Calculated properties

La2GeWO8 (I-4) was studied in r2SCAN meta-GGA (remark: elastically unstable), where its elastic constant C$_{16}$ equals -58.1 GPa. Li2PuO4 (Pnma) was studied in r2SCAN+U, where its NN Pu–O separation equals 1.86 angstrom and its NN Li–O separation equals 1.89 angstrom. Within BEEF-vdW, HSbS$_{2}$ (C2/m, monoclinic) (+1.6% (010) biaxial strain) is found to have a volume of 24.8 Å³/atom. MnTa2(P2O7)3 (P21/c) was studied in r2SCAN+U, where its volume equals 13.6 Å³/atom. RbPaIrO6 (Imma) was studied in r2SCAN meta-GGA, where its calculated smallest direct gap equals 0.50 eV and its calculated E$_{g}$ (with SOC) equals 0.15 eV. Within HSE06 hybrid DFT, Ce$_{4}$O$_{3}$Cl$_{4}$ (Pmm2, orthorhombic) is found to have a calculated bandgap energy of 1.18 eV. Within DFT (PBEsol), NaAlAsH (P6$_{3}$mc, hexagonal) is found to have a formation energy per atom of -0.41 eV atom⁻¹. CdSnS (P3m1, trigonal) (+2.4% (0001) biaxial strain) was studied in r2SCAN meta-GGA, where its calculated bandgap energy equals 0.00 eV. Within DFT-LDA, Cu$_{2}$CdSiSe$_{4}$ (I$\bar{4}$2m, tetragonal) is found to have a formation energy per atom of -0.36 eV atom⁻¹. RhIn$_{3}$ (P4$_{2}$/mnm, tetragonal) was studied in r2SCAN meta-GGA, where its Bader volume averaged over Rh sites equals 19.8 Å³ and its Bader volume averaged over In sites equals 23.0 Å³. LaMg$_{3}$As$_{3}$ (R$\bar{3}$, rhombohedral) was studied in r2SCAN+rVV10 shifted to the HSE06 gap, where its calculated offset of the absorption onset above the band gap equals 0.55 eV, its energy at which direct absorption first reaches 10 per micrometre equals 2.36 eV, its direct contribution to the absorption coefficient at 589 nm equals 0.00 per μm and its ideal solar cell efficiency for a 0.5 μm thick absorber with direct absorption only equals 13.4 %. Within r2SCAN+rVV10, tetragonal Si$_{3}$Ge(112) [diamond structure (110)] on top of tetragonal ZnSnP$_{2}$(110), fit 3 (remark: not checked against measurements) is found to have a barrier height for holes going from Si$_{3}$Ge to ZnSnP$_{2}$ of 0.27 eV and a barrier height for electrons going from ZnSnP$_{2}$ to Si$_{3}$Ge of -0.56 eV. Within r2SCAN meta-GGA, Tl$_{4}$Ba$_{3}$V$_{2}$O$_{8}$TeBr$_{2}$ (P$\bar{3}$m1, trigonal) is found to have a crystallographic density D$_{x}$ of 6.07 g/cm3 and a cohesive energy E$_{c}$ of 4.78 eV atom⁻¹. Within r2SCAN with HSE06 band edges, the Br$_{Se}$ defect in cubic RuSe$_{2}$ (in the growth environment that most promotes this defect) is found to have a formation energy in the +1 charge state with the Fermi level at the valence band maximum of 0.30 eV and a formation energy in the 0 charge state with the Fermi level at the valence band maximum of 1.55 eV. V$_{3}$W (Immm, orthorhombic) was studied in r2SCAN meta-GGA, where its absorptive part of the interband relative permittivity at 0.5 eV equals 95, its absorptive part of the interband relative permittivity at 0.75 eV equals 28, its absorptive part of the interband relative permittivity at 1 eV equals 18, its absorptive part of the interband relative permittivity at 1.25 eV equals 18, its absorptive part of the interband relative permittivity at 1.5 eV equals 21 and its absorptive part of the interband relative permittivity at 2 eV equals 24. Within r2SCANh, Fe2SiO4 (Pnma) is found to have a polycrystalline shear modulus G of 49.5 GPa, an isotropic Young's modulus of 133 GPa, a ν (polycrystalline) of 0.346, a C$_{11}$ of 175 GPa, a C$_{12}$ of 102 GPa and a C$_{13}$ of 102 GPa. Experiment gives it a shear modulus of 51 GPa (300 K, isotropic average), a Young's modulus of 141 GPa (296 K, from the bulk modulus and Poisson's ratio measured by Chung) and a Poisson's ratio of 0.336 (300 K, isotropic, derived from measured elastic moduli).